When MnCaBr4 (space group C2/m, no. 12) is calculated with r²SCAN+U+rVV10, the electric field gradient Vzz at Ca is 0.86 ×10²¹ V/m², the asymmetry parameter η of the Ca EFG tensor is 0.78, the Ca quadrupolar coupling constant CQ (absolute value) is 0.848 MHz, the max. NQR freq. (Ca) is 0.170 MHz, the electric field gradient Vzz at Mn is 1.01 ×10²¹ V/m² and the asymmetry parameter η of the Mn EFG tensor is 0.59. We ran LDA on Ni4PtPd2Cr (space group P4/mmm, no. 123) (remark: not the ground state) and found that its electronic DOS in a window of about ±0.2 eV centered on the Fermi energy is 1.356 states/eV per atom, its DOS spin polarization near EF is 28.03 %, its largest atomic spin magnetic moment is 1.386 Bohr magnetons and its orbital magnetic moment of the most magnetic element is 0.002 Bohr magnetons. We ran r²SCAN+rVV10 on Tl2SeBr6 (space group I4/m, no. 87) and found that its electron effective mass in the ab plane is 0.47 mₑ and its electron effective mass along the c axis is 0.42 mₑ. We ran r²SCAN+rVV10 shifted to the HSE06 gap on NH4SbCl6 (space group C2/c) and found that its direct absorption onset at α = 1 μm⁻¹ is 3.51 eV, its calculated absorption onset relative to the band gap is 0.11 eV, its direct absorption onset at α = 10 μm⁻¹ is 3.76 eV, its α_direct at λ = 589 nm is 0.00 per μm and its ideal solar cell efficiency for a 0.5 μm thick absorber with direct absorption only is 1.2 %. When a C self-interstitial (C_{i}) in 15R-SiC (under the most favorable growth conditions for the defect) is calculated with r²SCAN with HSE06 band edges, the formation energy at the VBM for charge state +2 is 3.87 eV, the formation energy at the VBM for charge state +1 is 4.82 eV, the formation energy at the VBM for charge state 0 is 6.48 eV, the formation energy at the VBM for charge state -1 is 9.22 eV and the formation energy at the VBM for charge state -2 is 12.25 eV. When BaZn3(BO3)2F2 (space group P-3) is calculated with r2SCAN, the elastic constant C11 is 248 GPa, the elastic constant C12 is 114 GPa, the elastic constant C13 is 42.9 GPa, the elastic constant C33 is 90.7 GPa, the elastic constant C44 is 32.6 GPa and the elastic constant C14 is -6.5 GPa. When an ordered Ba0.5Sr0.5Te(10-10) slab (space group R-3m, no. 166) (8.3 Å thick film) is calculated with HSE03, the E_vac − E_VBM is 4.24 eV. When O vacancy in Dy2OS2 (space group Pnma) is calculated with r²SCAN with HSE06 band edges (remark: further charges may be stable; 4f levels left out), the charge-state transition level (+/2+) referenced to the VBM is 2.00 eV, the charge-state transition level (+/2+) under the CBM is 1.13 eV, the charge-state transition level (0/+) referenced to the VBM is 2.73 eV and the charge-state transition level (0/+) under the CBM is 0.40 eV. We ran r2SCAN on Cu5AgZn2 (space group Amm2) and found that its nearest-neighbour bond length d(Cu–Zn) is 2.53 angstrom, its smallest copper–copper separation d_min is 2.54 angstrom and its nearest-neighbour bond length d(Cu–Ag) is 2.62 angstrom. When ZnY2BaO5 (space group Pnma, no. 62) is calculated with revPBE+D3, the volume is 13.8 Å^3/atom. Experiment gives it a volume of 13.81 Å³/atom (diffraction). We ran r2SCAN on the (010) surface of ZnTa2O6 (space group Pbcn) (ending in 2 O over Ta) and found that its outward shift δz of outer O atoms with respect to mid-slab is 0.08 angstrom. When NaAlS2 (space group C2/c) is calculated with LDA (remark: doubtful: it relaxed to a cell whose proportions differ from the given one's by over 8%), the bulk modulus is 30 GPa. We ran r²SCAN+rVV10 on YLaAs2 (space group R-3m, no. 166) and found that its N(EF) is 0.061 per eV per atom. We ran r²SCAN with HSE06 band edges on a Zn vacancy (V_{Zn}) in ZnTiB2O6 (space group P21/c, no. 14) (under the most favorable growth conditions for the defect) and found that its formation energy at the VBM for charge state +2 is 2.25 eV, its formation energy at the VBM for charge state +1 is 2.94 eV, its formation energy at the VBM for charge state -1 is 4.96 eV and its formation energy at the VBM for charge state -2 is 6.11 eV. When Ru6Bi4O19 (space group P1, no. 1) is calculated with r2SCAN, the mean Bader atomic volume of bismuth is 18.4 Å^3, the mean Bader atomic volume of ruthenium is 9.8 Å^3 and the mean Bader atomic volume of oxygen is 12.1 Å^3. We ran r2SCAN on Al20Cr2La (space group Fd-3m, no. 227) and found that its shear elastic modulus is 61.8 GPa, its elastic modulus (E) is 151 GPa, its Poisson's ratio (μ) is 0.22, its theoretical density is 3.45 g/cm^3, its incompressibility K is 90.3 GPa and its elastic anisotropy index Aᵁ is 0.01.